Formula; Symmetry; System; Theory; Remark; Result; experiment
K8At5Br3; R-3m; Br vacancy; r2SCAN+rVV10 with HSE06 band edges; further charges may be stable; "number of unpaired electrons in the +1 charge state 0.00; number of unpaired electrons in the 0 charge state 1"; -
Y8CuSe4S3; R-3m, #166; -; r2SCAN; -; "Y–Cu nearest-neighbor distance 2.73 Å; Y–S nearest-neighbor distance 2.76 Å; Y–Se nearest-neighbor distance 2.90 Å"; -
AgCu5F12; P-1, #2; -; r2SCAN; -; "G 25.3 GPa; Young's modulus E 68.3 GPa; Poisson's coefficient ν 0.35; theoretical density 5.01 g cm⁻³; hydrostatic bulk modulus 72.9 GPa; universal elastic anisotropy index 2.9"; -
melt-quenched amorphous Ga0.5Ta0.5O2; -; -; r2SCAN; a learned potential made the glass; low-frequency dielectric constant 13.668; -
SrMg4Sn2; P42/mnm, #136; -; r2SCAN; metallic, and in good metals electrons carry most of the heat; "K/μ 1.73; vl 4.43 km/s; vt 2.53 km/s; Debye sound velocity vD 2.81 km/s; Debye temperature θD 282 K; κ_min 0.60 W m⁻¹ K⁻¹"; -
ordered In0.25Ga0.75P0.75Sb0.25; P3m1, #156; -; PET-MAD-S 1.6 (machine-learned potential); -; bulk modulus 66 GPa; -
amorphous Al40B29Si26Zr5 oxide; -; -; r2SCAN+rVV10; a learned potential made the glass; "density (d) 2.643 g cm⁻³; elastic modulus 77.635 GPa; avg. CN of cations 4.004; mean bond distance 1.679 Å; formation energy E_f -2.946 eV per atom"; -
ZrNiSb; Pnma; -; r2SCAN; -; calculated Eg 0.00 eV; -
zincite (zinc oxide); -; -; B3LYP; -; "length of lattice vector a 3.275 Å; lattice constant c 5.280 Å"; a = 3.24, c = 5.196 Å (wurtzite)
BaHfAs2O8; C2/m; -; mBEEF; doubtful; CBM effective mass 0.90 m_0; -
Sc12MoC7; R-3, #148; -; r2SCAN; -; "plasma energy 1.63 eV; r.m.s. Fermi speed 1.83 ×10⁵ m/s; product of resistivity and mean free path 37.0 ×10⁻¹⁶ Ω m²; minimum plasma energy ħω_p 1.62 eV; plasma frequency along the direction where it is highest 1.64 eV; resistivity–mean free path product along the best axis 36.8 ×10⁻¹⁶ Ω m²"; -
melt-quenched amorphous Si-N-O (40 at.% N and 20 at.% O, balance Si); -; Re(Si) defect; HSE06; "this method failed its lab check in oxides; a learned potential made the glass"; "SD of the (+2/+1) level above EV over sites 0.32 eV; SD of the (+1/0) level above EV over sites 0.57 eV; SD of the (0/-1) level above EV over sites 0.57 eV"; -
phenacite-type germanium nitride; -; -; r2SCAN; without LO-TO splitting; maximum zone-center phonon frequency (no LO-TO splitting) 916 1/cm; Ge3N4 (Fd-3m): highest zone-centre phonon = 854 cm⁻¹ (polycrystal, Raman)
CsCr3F9; P6/mmm, #191; -; r2SCAN+U; -; "average QTAIM atomic volume of Cs 34.4 Å³; average QTAIM atomic volume of Cr 8.1 Å³; average QTAIM atomic volume of F 14.4 Å³"; -
MnCo2As; Cmcm, #63; -; r2SCAN; -; bulk modulus 126 GPa; -
Li3Tl2Br5; C2/m, #12; -; r2SCAN shifted to the HSE06 gap+SOC; -; "principal refractive index at 589 nm (axis inclined 3° to c) 2.06; refractive index along the b axis at 589 nm 2.07; refractive index n for 589 nm light polarised nearly normal to the b–c plane 2.11"; -
MnCo2Pt9; P4/mmm; -; r2SCAN; -; E_f -0.26 eV per atom; -
nickel(II) telluride; R-3m, #166; -; r2SCAN+rVV10; -; "average Bader charge of Ni 0.03 e; average Bader charge of Te -0.03 e"; -
Pt/InGaAs2(110) interface; -; -; r2SCAN; -; specific interfacial energy -0.56 J m⁻²; -
Sc4Pt3In; P4/mmm, #123; -; r2SCAN; -; "real part of the dielectric function at 633 nm -3.2; ε″(633 nm) 6.5"; -
Cu2CdP8; P1, #1; -; r2SCAN+rVV10; -; E_f -0.14 eV per atom; -
Mg2Ir3Ge2; R-3m, #166; -; r2SCAN; -; density of electronic states at εF 0.44 per eV per atom; -
WMo2Se2S4; P-6m2; -; HSE06; -; "calculated smallest valence-to-conduction band separation at the same k-point 1.01 eV; calculated Eg (with SOC) 0.72 eV; calculated minimum vertical band gap in the presence of SOC 0.72 eV"; -
SrSi; Pnma; -; r2SCAN; -; "position of the reflectivity dip 490 nm; reflectivity at the bottom of the spectral dip 32 %"; -
C13H19N5O3; P-1, #2; -; r2SCAN+SOC; -; "valence-band spin-splitting energy 0.00 meV; spin-splitting parameter α of the valence band 0.00 eV Å; energy separation of the spin-split conduction bands 0.00 meV; spin-splitting parameter α of the conduction band 0.00 eV Å"; -
BaScPd2Ga2; P-3m1, #164; -; r2SCAN; -; E_f -0.81 eV per atom; -
Ca3Ta4O12F2; R-3m, #166; electrons; HSE06+SOC; -; "(S²σ/τ)_max at T = 300 K 11 ×10¹⁰ W/(m K² s); (S²σ/τ)_max at T = 600 K 22 ×10¹⁰ W/(m K² s); (S²σ/τ)_max at T = 900 K 27 ×10¹⁰ W/(m K² s)"; -
Nb5Te4(110) on In(101), coincidence cell 4; -; -; r2SCAN+rVV10; -; "work of interfacial separation 0.712 J m⁻²; shortest interatomic distance across the interface 3.05 Å; Φ(Nb5Te4) − Φ(In) 0.0226 eV"; -
Mg3Nb2O8; Cmce; (110) surface, ending in O over half a plane of O and MgNbO, from the bulk band edges; HSE06; -; VBM depth below vacuum 9.21 eV; -
cotunnite-type barium fluoride; -; V(F) defect, direct coordinates 0.47 0.25 0.83, Wyckoff symbol 4c; HSE06; -; "transition level ε(1+/0) measured from the VBM 6.86 eV; transition level ε(1+/0) measured down from the CBM 2.25 eV; transition level ε(0/1-) measured from the VBM 8.12 eV; transition level ε(0/1-) measured down from the CBM 1.00 eV"; -
Y2NiIr; P21/m, #11; (10-1) surface, spin-unpolarized; r2SCAN; -; E_surf 1.29 J m⁻²; -
MnSiB; P21/m, #11; -; the RPA on formation and cohesion (on r2SCAN's orbitals); -; RPA atomization energy per atom 4.43 eV per atom; -